Computed values

| formula | space group | case | functional | remark | result | lab value |
|---|---|---|---|---|---|---|
| rhombohedral Co2Ti3Nb(PO4)6 | R3 | - | HSE06 | - | theoretical energy band gap 1.49 eV | - |
| BiGaSeO6 | P-31c | - | r2SCAN shifted to the HSE06 gap | - | long-wavelength index of refraction 2.15; high-frequency dielectric constant ε∞ 4.60; real refractive index (589 nm) 2.22; double refraction at long wavelengths 0.030; optical anisotropy Δn (589 nm) 0.037; Vd 19 | - |
| Zr2TiRh | P4/mmm | - | PET-OMat-S (machine-learned potential) | - | min. optical phonon freq. at Γ (imag. as negative) 115.2 cm⁻¹ | - |
| monoclinic KSeO2F | P21/m | hole carriers | r2SCAN + spin-orbit coupling | - | Seebeck coefficient α for a doping density of 1e+18/cm³ at 900 K 815 μV/K; Seebeck coefficient α for a doping density of 1e+19/cm³ at 900 K 617 μV/K; Seebeck coefficient α for a doping density of 1e+20/cm³ at 900 K 419 μV/K; Seebeck coefficient α for a doping density of 1e+21/cm³ at 900 K 222 μV/K | - |
| monoclinic AgBi6S9 | C2/m | neutral bismuth-site vacancy, 4i site at (0.35, 0, 0.43), Bi-rich conditions | r2SCAN+rVV10 | - | defect formation enthalpy ΔHf -0.85 eV | - |
| orthorhombic Sr2HfS4 | Pbca | spin-restricted | r2SCAN+rVV10 | - | mean atomic volume 25.6 Å3/atom | - |
| orthorhombic Ga4BiAs3 | Amm2 | electron carriers | r2SCAN + spin-orbit coupling | The undoped crystal's own electrons and holes change the coefficient by 10 μV/K or more up to 10¹⁹ per cm³ at 300 K, up to 10¹⁹ at 600 K and up to 10²⁰ at 900 K, and the second set's often at heavier doping and lower temperature too. Those values hang on the overlap, and on giving electrons and holes the same relaxation time. r2SCAN can close a real gap. HSE06 gives these bands a gap of 0.04 eV | peak τ-scaled power factor σS²/τ at 600 K under the constraint abs(S) ≥ 100 μV K⁻¹ 24 ×10¹⁰ W/(m K² s) | - |
| Mo2N | R-3m | at 2 GPa | HISS | - | mean atomic volume 11.5 Å3/atom | Mo2N (I41/amd) at ambient pressure: volume 11.76 Å³/atom (diffraction) |
| CsRbPtF6 | P-31c | - | r²SCAN | - | mn* parallel to the (001) plane 18 m₀; me* along c 14 m₀ | - |
| rhombohedral Ta2Cr3Al | R-3m | - | r²SCAN | - | magnitude of the Cr quadrupole coupling constant 10.9 MHz; highest pure quadrupole resonance frequency of chromium 5.46 MHz; Al-site Vzz -1.78 ×10²¹ V/m²; asymmetry parameter η of the Al EFG tensor 0.00; magnitude of the Al quadrupole coupling constant 6.33 MHz; highest pure quadrupole resonance frequency of aluminum 1.90 MHz | - |
| monoclinic La2NiGeO6 | P21/c | - | r2SCAN+U and HSE06 | - | εs 22.4 | - |
| BaTiCuAs2 | I-4m2 | - | r²SCAN | - | barium 5d density of states at the Fermi energy per eV per barium atom 0.56; titanium 3d density of states at the Fermi energy per eV per titanium atom 1.86; copper 3d density of states at the Fermi energy per eV per copper atom 0.078; arsenic 4s density of states at the Fermi energy per eV per arsenic atom 0.011; arsenic 4p density of states at the Fermi energy per eV per arsenic atom 0.11 | - |
| monoclinic La3Os2O10 | C2/m | - | r²SCAN | - | √⟨u²⟩ per Cartesian component for La at 0 K 0.035 Å; √⟨u²⟩ per Cartesian component for Os at 0 K 0.026 Å; √⟨u²⟩ per Cartesian component for O at 0 K 0.056 Å | - |
| trigonal Cs2PdIrO6 | P-3m1 | - | r²SCAN | - | magnitude of the O quadrupole coupling constant 6.09 MHz; highest pure quadrupole resonance frequency of oxygen 1.70 MHz | - |
| orthorhombic Ba2Sc2O5 | Ima2 | pH: 7 | a Pourbaix diagram (r2SCAN, with tabulated energies of ions and oxides) | - | Pourbaix decomposition energy at pH 7 and 1.23 V 0.50 eV atom⁻¹; mole fraction of constituent elements other than O and H leached or evolved as gas at 1.23 V, pH 7 50 %; volume ratio of oxygen-containing solid products to the parent phase at pH 7 and 1.23 V 0.4 | - |
| trigonal CsNaWF6 | P-31c | - | r2SCAN+U | - | magnitude of the W spin magnetic moment with spin-orbit coupling 0.92 μ_B; net spin magnetic moment including spin–orbit interaction 1.92 μB per formula unit | - |
| trigonal Fe5Ge | P-3m1 | - | r²SCAN | - | resistivity–mean free path product along the worst axis 16.0 ×10⁻¹⁶ Ω m²; degree of transport spin polarisation 75 % | - |
| Rb2Mg2O3 | P21/c | - | r²SCAN | - | closest Mg–O contact distance 1.98 Å; closest Rb–O contact distance 2.67 Å | - |
| Ba2CaReO6 | P-1 | - | r²SCAN | - | magnetization M 0.00 μB per atom | - |
| orthorhombic CaAg4Ge2 | Cmmm | - | r²SCAN | - | reflectance (λ = 450 nm) 53 %; reflectance (λ = 550 nm) 56 %; reflectance (λ = 633 nm) 56 %; reflectance (λ = 650 nm) 56 % | - |
| tetragonal LiSr4CuSe2F6 | P-4m2 | - | r²SCAN | - | crystallographic density Dx 4.70 g/cm3; ΔE vs. competing phases 7 meV per atom; cohesive energy 4.89 eV atom⁻¹ | - |
| orthorhombic GaPSe2S2 | P222 | - | r2SCAN+rVV10 | - | mean Bader charge on gallium atoms 1.22 e; mean Bader charge on phosphorus atoms 0.97 e; mean Bader charge on selenium atoms -0.40 e; mean Bader charge on sulfur atoms -0.69 e | - |
| La3Rh4Sn4 | I-43m | - | r²SCAN | - | ωp 1.54 eV; rms Fermi velocity ⟨v_F²⟩^(1/2) 2.15 ×10⁵ m/s; ρ0 × λ 51.8 ×10⁻¹⁶ Ω m²; degree of transport spin polarisation 28 % | - |
| tetragonal Zr5AgIn4 | P4/mmm | - | r²SCAN | - | ΔHf -0.35 eV atom⁻¹ | - |